Calculated properties

crystal; space group; system; functional; remark; result; expt.
TaCu3; No. 123; in the unit cell of FeCu3; GGA-PBEsol; -; "density of states within about 0.4 eV of the Fermi energy 1.293 states/eV per atom; highest zone-center phonon frequency of the computed cell 263.7 cm⁻¹"; -
Ga7AlN5As3; P1; P substituting for N (site 3 of 5), 1 in 10; HSE; -; density of states within about 0.4 eV of the Fermi energy 0.050 states/eV per atom; -
Cu2AgNi3O6; No. 12; -; OFR2; -; "density of states within about 0.4 eV of the Fermi energy 0.331 states/eV per atom; degree of spin polarisation around E_F 84.98 %; highest spin magnetic moment among all atomic sites 1.360 μ_B"; -
Mo10CuRhAl4; No. 121; -; r²SCAN; -; density of states within about 0.4 eV of the Fermi energy 0.579 states/eV per atom; -
theta-Al2Cu; I4/mcm; -; AM05; -; density of states within about 0.4 eV of the Fermi energy 0.344 states/eV per atom; -
A15 Mo3Ge; -; -; EV93; -; density of states within about 0.4 eV of the Fermi energy 0.502 states/eV per atom; -
Co2PtNi3; No. 156; -; OFR2; -; "density of states within about 0.4 eV of the Fermi energy 1.181 states/eV per atom; degree of spin polarisation around E_F -68.61 %; highest spin magnetic moment among all atomic sites 1.826 μ_B"; -
Ni3PtSi8; No. 221; -; r²SCAN; -; "density of states within about 0.4 eV of the Fermi energy 0.242 states/eV per atom; G_VRH 47.23 GPa; VRH-averaged elastic modulus E 129.1 GPa; highest zone-center phonon frequency of the computed cell 444.0 cm⁻¹; mixing enthalpy with respect to Fm-3m NiSi2 and Fm-3m PtSi2 20.89 meV/atom; Poisson's ratio (Hill) 0.367"; -
VPdNi4; No. 216; -; HISS; -; density of states within about 0.4 eV of the Fermi energy 0.517 states/eV per atom; -
ScFe6Ge6; No. 191; -; GGA-PBEsol; not the ground state; "density of states within about 0.4 eV of the Fermi energy 0.907 states/eV per atom; degree of spin polarisation around E_F -41.00 %; highest spin magnetic moment among all atomic sites 1.355 μ_B"; ordered moment 1.52 μB (for Fe, 2 K, powder neutron diffraction)
CrMnSb2O8; No. 65; -; GGA-PBEsol; -; "density of states within about 0.4 eV of the Fermi energy 0.250 states/eV per atom; degree of spin polarisation around E_F 49.77 %; highest spin magnetic moment among all atomic sites 3.340 μ_B"; -
Ca2O2Br2Cl; No. 8; -; GGA-PBEsol; -; "density of states within about 0.4 eV of the Fermi energy 0.364 states/eV per atom; G_VRH 12.30 GPa; VRH-averaged elastic modulus E 32.28 GPa; highest zone-center phonon frequency of the computed cell 1070 cm⁻¹; Poisson's ratio (Hill) 0.313; longitudinal sound velocity v_l (polycrystalline) 3.696 km/s"; -
ScIrRhAl; No. 119; -; BEEF-vdW; -; density of states within about 0.4 eV of the Fermi energy 0.262 states/eV per atom; -
Zr3TaAl2C2; P-3m1; -; r²SCAN; -; density of states within about 0.4 eV of the Fermi energy 0.360 states/eV per atom; -
Sc5Hf3N8; No. 166; -; HSE; -; density of states within about 0.4 eV of the Fermi energy 0.171 states/eV per atom; -
ZrRu; No. 63; -; LDA; -; density of states within about 0.4 eV of the Fermi energy 0.612 states/eV per atom; -
V6Te3Se; No. 38; -; r2SCAN+D3(BJ); -; "density of states within about 0.4 eV of the Fermi energy 0.702 states/eV per atom; mixing enthalpy with respect to I4/mmm V3Te2 and I4/mmm V3Se2 6.753 meV/atom"; -
HfRuSi; No. 187; -; AM05; -; density of states within about 0.4 eV of the Fermi energy 0.676 states/eV per atom; -
YRh2Zn3; No. 191; neutral zinc vacancy (V(Zn)), cell size N_atoms = 36; HSEsol; -; density of states within about 0.4 eV of the Fermi energy 0.407 states/eV per atom; -
Sr4RuFe3O12; P4/mmm; -; GGA-PBEsol; doubtful; "density of states within about 0.4 eV of the Fermi energy 0.441 states/eV per atom; degree of spin polarisation around E_F 11.49 %; highest spin magnetic moment among all atomic sites 3.283 μ_B"; -
MgLaZn2In; No. 119; neutral zinc antisite on the magnesium site (Zn(Mg)), cell size N_atoms = 25; r2SCAN+SOC; -; density of states within about 0.4 eV of the Fermi energy 0.489 states/eV per atom; -
Ag3PtCu2Al10; No. 38; -; TM; -; density of states within about 0.4 eV of the Fermi energy 0.365 states/eV per atom; -
HfTiMoCo; No. 216; neutral molybdenum antisite on the hafnium site (Mo(Hf)), cell size N_atoms = 32; GGA-PBEsol; doubtful; density of states within about 0.4 eV of the Fermi energy 0.816 states/eV per atom; -
Sc4BiSb3Te4; No. 107; in the unit cell of Sc4BiSb3Se4; HISS; -; density of states within about 0.4 eV of the Fermi energy 0.310 states/eV per atom; -